K2NiF4-type Ca2GeO4 [I4/mmm] (-0.75% biaxial strain in the (100) plane) was studied in hybrid DFT (HSE06), where its computed band gap Eg equals 5.2 eV.
Within DFT (PBEsol), LaAu4Sn [P6/mmm] is found to have a cell volume per atom of 22 A^3/atom.
Within DFT (r2SCAN), orthorhombic La2NiN(111) surface [Cmcm] (no spin) is found to have a work function Φ of 2.4 eV.
cubic N [Pa-3] was studied in HSE06+D3(BJ), where its E_onset (α = 10 μm⁻¹) equals 10.36 eV, its reflectivity at 589 nm equals 2.415 %, its refractive index at 589 nm equals 1.368, its imaginary refractive index (589 nm) equals 0.000, its refractive index at 193 nm equals 1.448 and its imaginary refractive index (193 nm) equals 0.000. When N2 (Pa-3) is measured, the refractive index is 1.22 (film, at 632.8 nm, 20 K).
rhombohedral SiAs2Te4 [R-3m] was studied in HSE06 + SOC, where its intrinsic σ/τ along the a axis at 300 K equals 2.3 ×10¹⁸ per Ω m s, its intrinsic σ/τ along the a axis at 600 K equals 10 ×10¹⁸ per Ω m s, its undoped electrical conductivity over relaxation time along the c axis at 300 K equals 1.2 ×10¹⁸ per Ω m s, its undoped electrical conductivity over relaxation time along the c axis at 600 K equals 5.2 ×10¹⁸ per Ω m s and its undoped electrical conductivity over relaxation time along the c axis at 900 K equals 12 ×10¹⁸ per Ω m s.
hexagonal Y3NiZn2Al3 [P-62m] was studied in MACE-MPA-0 (machine-learned potential), where its lowest zone-center optical phonon frequency (negative if imaginary) equals 101.7 1/cm.
Within DFT (r2SCAN), monoclinic Sr3P2 [C2/m] (remark: doubtful) is found to have a hole effective mass (harmonic mean over directions) of 0.916 m_e.
Within r²SCAN+rVV10, monoclinic Sr2PtP [P21/m] is found to have a plasma energy ħω_p of 2.37 eV, a Fermi velocity vF (rms) of 3.26 ×10⁵ m/s, a product of resistivity and mean free path of 30.9 ×10⁻¹⁶ Ω m², a lowest free-carrier plasma energy of 1.36 eV, an ωp,max of 3.45 eV and a ρ × λ (best axis) of 16.5 ×10⁻¹⁶ Ω m².